DFT results

crystal; symmetry; case; theory; remark; result; observed
triclinic ordered Ga₀.₄Al₀.₆As₀.₂Sb₀.₈; P1, no. 1; -; DFT (LDA); -; "calculated largest gap near EF 0.350 eV; calculated energy gap between occupied and unoccupied states 0.350 eV"; -
ScLuS₂Br₂; -; Lu_Sc⁰ defect in a sheet, periodic cell with 36 atoms; r2SCAN+D3(BJ); -; "calculated largest gap near EF 2.711 eV; calculated energy gap between occupied and unoccupied states 2.711 eV"; -
chalcopyrite copper gallium diselenide; I4̄2d, no. 122; Ir_Ga defect, 1-in-8 replacement; AK13; -; "calculated largest gap near EF 0.311 eV; calculated energy gap between occupied and unoccupied states 0.000 eV"; undoped CuGaSe2 (chalcopyrite, I-42d): band gap = 1.68 eV (300 K)
Cs2ZrSe3; Cmcm; neutral Zr vacancy, 24-atom cell; HISS+SOC; -; "calculated largest gap near EF 1.642 eV; calculated energy gap between occupied and unoccupied states 1.642 eV"; -
CaYCuSTe2; Cmcm; -; DFT-HSE06; -; "calculated largest gap near EF 1.173 eV; calculated energy gap between occupied and unoccupied states 1.173 eV"; -
rhombohedral Ba₃NaSbO₆; R3̄c, no. 167; Na_Ba⁰ defect, periodic cell with 44 atoms; LAK; -; "calculated largest gap near EF 3.697 eV; calculated energy gap between occupied and unoccupied states 0.000 eV"; -
CdI2-type hafnium disulfide; -; Pt_Hf defect, 1-in-9 replacement; DFT-HSE06; -; "calculated largest gap near EF 1.958 eV; calculated energy gap between occupied and unoccupied states 1.958 eV"; undoped HfS2 (P-3m1): band gap = 1.9 eV
C-type yttrium oxide; -; -; RS-DDH; -; "calculated largest gap near EF 6.539 eV; calculated energy gap between occupied and unoccupied states 6.539 eV"; band gap = 5.5 eV
Rb2CdGe; Cmcm; Sb substituting for Ge, 1 in 8; DFT-HSE06; -; "calculated largest gap near EF 0.410 eV; calculated energy gap between occupied and unoccupied states 0.000 eV"; -
triclinic BiAs₂S₄; P1, no. 1; Ge_Bi defect (site 1 of 2), 1-in-4 replacement; r2SCAN+rVV10; -; "calculated largest gap near EF 0.627 eV; calculated energy gap between occupied and unoccupied states 0.312 eV"; -
BeSe; P4/nmm; neutral H interstitial, 64-atom cell; r2SCAN+D3(BJ); -; "calculated largest gap near EF 2.347 eV; calculated energy gap between occupied and unoccupied states 2.347 eV"; undoped BeSe (adamantine, F-43m): band gap = 4.3 eV (300 K)
Hf3Sn2S3Se7; P3m1; -; rVV10; -; "calculated largest gap near EF 0.417 eV; calculated energy gap between occupied and unoccupied states 0.417 eV"; -
Li2CO3; P63/mcm; neutral O interstitial, 36-atom cell; mBEEF; -; "calculated largest gap near EF 4.745 eV; calculated energy gap between occupied and unoccupied states 4.745 eV"; undoped Li2CO3 (C2/c): optical gap = 7.5 eV (roughly, between 7.1 and 7.6 eV by the onset's assumed shape, at 295 K, by reflection electron energy loss spectroscopy)
titanite-type CaGe₂O₅; C2/c, no. 15; vanadium on the Ca site, 1-in-4 replacement; DFT-PBEsol; -; "calculated largest gap near EF 2.593 eV; calculated energy gap between occupied and unoccupied states 0.000 eV"; -
trigonal ordered InSe₀.₅S₀.₅; P3m1, no. 156; Te_Se defect (site 2 of 3), 1-in-9 replacement; B1WC; -; "calculated largest gap near EF 1.260 eV; calculated energy gap between occupied and unoccupied states 1.260 eV"; -
γ-Y2Si2O7; P21/c; S substituting for O (site 3 of 4), 7.14% S; DFT-HSE06; -; "calculated largest gap near EF 5.960 eV; calculated energy gap between occupied and unoccupied states 5.960 eV"; -
chalcopyrite silver aluminum sulfide; -; Sn_S defect, dopant: Sn, 12.5%; AM05; -; "calculated largest gap near EF 0.714 eV; calculated energy gap between occupied and unoccupied states 0.714 eV"; undoped AgAlS2 (chalcopyrite, I-42d): band gap = 3.13 eV
La2GeBr2; P-3m1; neutral Br interstitial, 35-atom cell; HSE06+D3(BJ); -; "calculated largest gap near EF 0.705 eV; calculated energy gap between occupied and unoccupied states 0.000 eV"; -
tetragonal GaK₄Br₅; I4, no. 79; -; DD-RSH-CAM; -; "calculated largest gap near EF 5.827 eV; calculated energy gap between occupied and unoccupied states 5.827 eV"; -
orthorhombic ordered Mg₀.₄Cd₀.₆S₀.₂Se₀.₈; Imm2, no. 44; Vac_Cd⁰ defect (next to 1 S and 3 Se), periodic cell with 30 atoms; DFT-HSE06; doubtful: the moment doesn't fit the electron count, so bands are partly filled on this k-mesh; "calculated largest gap near EF 1.976 eV; calculated energy gap between occupied and unoccupied states 0.000 eV; cell spin magnetic moment 1 Bohr magnetons; largest local magnetic moment (spin contribution) 0.432 Bohr magnetons"; -
triclinic IrLi₃O₄; P1̄, no. 2; -; DFT-r2SCAN; -; "calculated largest gap near EF 1.585 eV; calculated energy gap between occupied and unoccupied states 0.852 eV"; -
trigonal AlB₂As₃; P3m1, no. 156; Vac_Al⁰ defect, periodic cell with 54 atoms; DFT-HSE06; -; "calculated largest gap near EF 0.332 eV; calculated energy gap between occupied and unoccupied states 0.000 eV"; -
Nb2Mo3S7Se3; -; sheet; WC; -; "calculated largest gap near EF 1.083 eV; calculated energy gap between occupied and unoccupied states 0.143 eV"; -
beta-magnesium silicide; -; As_Mg defect, 1-in-32 replacement; DFT-HSE06; -; "calculated largest gap near EF 0.474 eV; calculated energy gap between occupied and unoccupied states 0.000 eV"; undoped Mg2Si (antifluorite, Fm-3m): band gap = 0.77 eV (0 K, indirect)